DFT results

At the HSE06 hybrid DFT level, cubic perovskite barium stannate shows a computed band gap of 2.64 eV. Experimentally, it has a band gap of 2.97 eV (cubic perovskite, single crystal, 300 K, STEM-EELS).

At the r2SCAN meta-GGA level, Hf₃Ba₄O₁₀ (I4/mmm) shows a root-mean-square displacement of Ba along one axis at 298 K of 0.081 angstrom, a root-mean-square displacement of Hf along one axis at 298 K of 0.055 angstrom and a root-mean-square displacement of O along one axis at 298 K of 0.095 angstrom.

At the r2SCAN meta-GGA level, Os₃TiK₂O₁₂ (C2) shows a total spin mag. moment incl. SO coupling of 0.99 μB per formula unit.

At the r2SCAN meta-GGA level, Sn₂TiO₆ (P4₂/mnm) shows an E_form of -2.32 eV/atom.